First-principles data

optB88-vdW run on WAlSe2S2 (Cmmm) finished: energy of formation = -0.57 eV/atom
DFT (r2SCAN) run on VFe₅Cu₂ intermetallic (I4/mmm, #139) (remark: doubtful: it includes the strain energy of another functional's geometry) finished: energy of formation = 0.10 eV/atom
DFT (r2SCAN) run on Mg₂O₆Rb₂Te (C2/m, #12) finished: energy of formation = -2.05 eV/atom
PET-OMat-S (machine-learned potential) run on Hg2MgZn7Se2Te8 (Cm) finished: energy of formation = -0.48 eV/atom
r2SCAN+SOC run on Zn3SnHg2S6 (P1) (remark: doubtful: it includes the strain energy of another functional's geometry) finished: energy of formation = -0.57 eV/atom
MS-PBEl run on ZrCrCu intermetallic (P4/nmm, #129) (remark: not the ground state; doubtful: it includes the strain energy of another functional's geometry) finished: energy of formation = 0.21 eV/atom
DFT (r2SCAN) run on Be₄CoAl intermetallic (F4̄3m, #216) finished: energy of formation = -0.34 eV/atom
rSCAN run on Zr2NiSi2 (P4/mbm) finished: energy of formation = -0.84 eV/atom
rev-vdW-DF2 run on BaBr₄I₄Sr₃ (Pm, #6) (remark: doubtful: it includes the strain energy of another functional's geometry) finished: energy of formation = -2.27 eV/atom
DFT (r2SCAN) run on TiPdCuAl (F-43m) finished: energy of formation = -0.57 eV/atom
DFT (r2SCAN) run on Ca₆AgGa₅ intermetallic (Cmmm, #65) finished: energy of formation = -0.45 eV/atom
DFT (r2SCAN) run on ordered Hg₀.₅Zn₀.₅Te (P4̄m2, #115) finished: energy of formation = -0.37 eV/atom
revPBE+D3 run on AlB2-type ScB2 (P6/mmm) finished: energy of formation = -0.97 eV/atom; vs experiment: formation enthalpy = -63.3 kcal/mol (298 K)
DFT (r2SCAN) run on RaLa₂CoS₅ (radium lanthanum cobalt sulfide) (I4/mcm, #140) finished: energy of formation = -2.07 eV/atom
r2SCAN+rVV10 run on Pb₂CdS₃ (lead cadmium sulfide) (Imm2, #44) finished: energy of formation = -0.67 eV/atom
DFT (r2SCAN) run on Ti₂BeB₃ (titanium beryllium boride) (Pmm2, #25) finished: energy of formation = -0.86 eV/atom
BEEF-vdW run on anglesite (PbSO4) (Pnma) finished: energy of formation = -1.44 eV/atom; vs experiment: formation enthalpy = -919.94 kJ/mol (anglesite, 298 K)
PET-OMat-S (machine-learned potential) run on OsIn₃ intermetallic (P4₂/mnm, #136) finished: energy of formation = 0.02 eV/atom
r2SCAN+U run on Li₄Mn₂O₈SnTi (P4₁22, #91) finished: energy of formation = -2.34 eV/atom
DFT (LDA) run on Cl₆CsLiTe (P312, #149) finished: energy of formation = -1.40 eV/atom
DFT (r2SCAN) run on Pt₃Ga intermetallic (I4/mcm, #140) finished: energy of formation = -0.48 eV/atom; vs experiment: Pt3Ga (Pm-3m): formation enthalpy = -165 kJ/mol (powder, direct synthesis calorimetry at 1373 K)
r2SCAN+rVV10 run on KBeP (Pnma) finished: energy of formation = -0.59 eV/atom
DFT (r2SCAN) run on CeS2 (P21/c) finished: energy of formation = -2.06 eV/atom; vs experiment: CeS2 (phase not stated): formation enthalpy = -146.3 kcal/mol, or -2.115 eV/atom (298 K)
r2SCAN+rVV10 run on AsBa₃ClO (P2₁/m, #11) finished: energy of formation = -2.24 eV/atom